Calculated properties

1. Li2ZrF6 (lithium zirconium fluoride) in No. 162: PBEsol, harmonic, on the crystal relaxed again in that (remark: without LO-TO splitting) highest Γ-point phonon frequency 571 cm⁻¹
2. ordered Na0.5Li1.5Se in No. 115: PET-MAD-S 1.6+D3(BJ) (machine-learned potential) (remark: without LO-TO splitting) highest Γ-point phonon frequency 410 cm⁻¹
3. Sr2K2AsPO8 in Amm2, on the lattice of Sr2Ag2AsPO8: r2SCAN (remark: without LO-TO splitting) highest Γ-point phonon frequency 1109 cm⁻¹
4. TiNbMoCu intermetallic in No. 216, +1% biaxial strain in (001), no Poisson relaxation: PBEsol (remark: without LO-TO splitting) highest Γ-point phonon frequency 231 cm⁻¹
5. periclase (MgO), [001], [110] shear strain component = +3%: r2SCAN (remark: without LO-TO splitting) highest Γ-point phonon frequency 399 cm⁻¹; vs measured: unstrained MgO (rocksalt, Fm-3m): highest zone-centre phonon = 396.5 cm⁻¹ (single crystal, 295 K, infrared reflectance)
6. Hf3VC4 in I4/mmm: PBEsol (remark: without LO-TO splitting) highest Γ-point phonon frequency 692 cm⁻¹
7. MgCrTeO6 in P312: HSE06 (remark: without LO-TO splitting) highest Γ-point phonon frequency 718 cm⁻¹
8. SrLaAgSe3 (strontium lanthanum silver selenide) in No. 63: r2SCAN (remark: without LO-TO splitting) highest Γ-point phonon frequency 175 cm⁻¹
9. Na3EuBi2S6 (sodium europium bismuth sulfide) in No. 12: MACE-MPA-0 (machine-learned potential) (remark: without LO-TO splitting) highest Γ-point phonon frequency 229 cm⁻¹
10. Cd2Zn2Se3Te in No. 6: r2SCAN (remark: without LO-TO splitting) highest Γ-point phonon frequency 206 cm⁻¹
11. CaPdAg4 intermetallic in No. 216: HSE06 (remark: without LO-TO splitting) highest Γ-point phonon frequency 243 cm⁻¹
12. FrRbAg2Te2 (francium rubidium silver telluride) in No. 164, [11-20], [1-100] shear strain component = +1.12%: HISS (remark: without LO-TO splitting) highest Γ-point phonon frequency 132 cm⁻¹